Crystal  Space group  Case  Method  Remark  Calculated band gap Eg [eV]  experimental value
NiMg3O4  Pm-3m, #221  -  DD-RSH-CAM  -  6.4  -
Ba2SrPbS4  Imma  -  DFT-HSE06  -  2.9  -
ordered TaAs0.5P0.5  Imm2, #44  Imm2-ordered, unlike-pair fraction 50%  DFT-r2SCAN  -  0.0  -
Ni2Lu Laves phase  -  -  DFT-r2SCAN  -  0.0  -
Cs2LiEuCl6  Fm-3m  -  DFT-HSE06  -  2.3  -
LiNbO3-type zinc metastannate  -  under biaxial strain of +3% in the (11-20) plane, other dimensions fixed  BLYP  -  0.5  unstrained ZnSnO3 (R3c): band gap 3.4 eV
V4Ba3O13  C2/c, #15  -  HSE06+D3  -  4.7  -
W3CrSi8  C222, #21  -  DFT-HSE06  -  0.0  -
MgAlVO4  Imma  -  DFT-HSE06  -  2.8  -
K2ZnCl4  I4/mmm  on the lattice of Rb2ZnCl4  DD-r2SCANH  -  6.9  -
Sc7FeBr12  R-3, #148  -  DFT-HSE06  -  0.5  -
Mo3Rh  Pm-3n  on the lattice of Nb3Rh  DFT-HSE06  -  0.0  -
BaSnO2  P21/c  -  DFT-HSE06  -  2.2  -
MgBaSeSO8  R3, #146  under an applied pressure of 2.5 GPa  DD-RSH-CAM  -  9.3  -
HfIrIn  P-62m  -  DFT-r2SCAN  -  0.0  -
ZnRuSi4  I4/mcm, #140  -  DFT-HSE06  -  0.0  -
TiZr2O3  P-6, #174  -  DFT-r2SCAN  -  0.0  -
Rb3Na2CuP2  P63/mmc  -  DFT-HSE06  -  1.1  -
Cu3SbSe3  P212121, #19  -  DD-RSH-CAM with spin-orbit coupling  -  1.6  Cu3SbSe3 (Pnma): optical gap 0.95 eV (roughly, from a Tauc plot for an indirect gap, at room temperature, by optical absorption, on a powder)
Cs2Ge4O7  P-3m1, #164  -  DFT-HSE06  -  4.5  -
ScPmSiO5  Pbca, #61  -  DFT-r2SCAN  4f levels left out  5.0  -
ScCrB2O6  R-3, #148  -  DFT-HSE06  -  4.6  -
C11H16N4O5  P21, #4  -  DFT-HSE06  -  5.2  -
Pb2MgSn2Se5  R-3m  on the lattice of Pb2MgSn2S5  DFT-PBEsol  -  0.0  -